Simulation summary

formula & symmetry & system & functional & remark & result & expt. \\
\hline
Cs2SnGeBr6 & P21/m & - & hybrid DFT (HSE06) & - & calculated least direct gap 4.04 eV & Cs2SnGeBr6 (alloy, Pm-3m): band gap 1.9 eV (diffuse reflectance) \\
Li₅Zn₂P₃ & P3m1 & - & r²SCAN, with polar phonons by Feynman's polaron & - & mass of the electrons' large polaron 0.411 mₑ & - \\
ordered Hf₀.₅Zr₀.₅O₂ & Pban & Ta on the Zr site, 1/4 substitution & DFT (PBEsol) & doubtful & largest spin moment on one atom 0.622 μB & - \\
BaMg₂GeSi & I4mm & - & DFT (r2SCAN) & - & energy of formation -0.48 eV per atom & - \\
zinc-blende AlP & F-43m & - & DFT (PBEsol) & - & hole mass (harmonic mean over directions) 0.343 m_e & - \\
Ba₃Si₄H₂ & P4₂/mnm & - & DFT (r2SCAN) & - & net moment 0.00 μB per atom & - \\
Hf₂TiVSi₄ & Pmm2 & - & MACE-MPA-0 (machine-learned potential) & - & volume 16.1 Å³ per atom & - \\
MoO₃ (molybdenum trioxide) & Pmc2₁ & - & r²SCAN+rVV10 & - & net moment 0.00 μB per atom & - \\
WC-type tantalum nitride & - & - & PET-OMAD-S (machine-learned potential) & - & energy of formation -1.36 eV per atom & TaN (phase not stated): formation enthalpy -58.2 kcal/mol (298 K) \\
CdV₂O₆ (cadmium metavanadate) & C2/m & (010) surface plane, d_slab = 5.4 Å & DFT (r2SCAN) & - & surface energy 0.48 J/m² & - \\
BaCoO₂ & I4̄2d & - & r²SCAN+U & - & calculated band gap 2.88 eV & - \\
PbSnO3 & R3c & - & DFT (r2SCAN) & - & energy of formation -1.58 eV per atom & - \\
CsCuCd₂Se₃ & Ama2 & - & r²SCAN+rVV10 & - & net moment 0.00 μB per atom & - \\
zincite (zinc oxide) & - & - & DFT (PBEsol) & - & lowest optical phonon at the zone centre (negative if imaginary) 94.81 cm⁻¹; mean lattice thermal conductivity at 300 K 48.02 W/(m K); lattice thermal conductivity across the c axis at 300 K 45.58 W/(m K); lattice thermal conductivity along the c axis at 300 K 52.90 W/(m K); mean lattice thermal conductivity at 300 K with a single isotope of each element 53.32 W/(m K) & thermal conductivity 0.54 W/(cm K) (wurtzite, 300 K), thermal conductivity 42 W/(m K) (in the basal plane, 295 K, time-domain thermoreflectance), thermal conductivity 54 W/(m K) (single crystal, along c, 300 K) \\
K₂Cu₂GeS₄ & P2/c & - & DFT (r2SCAN) & - & net moment 0.00 μB per atom & - \\
wurtzite aluminum nitride & P6₃mc & neutral native N interstitial, N-rich case, periodic cell with 36 atoms & DFT (PBE) & doubtful & defect formation energy 4.83 eV & - \\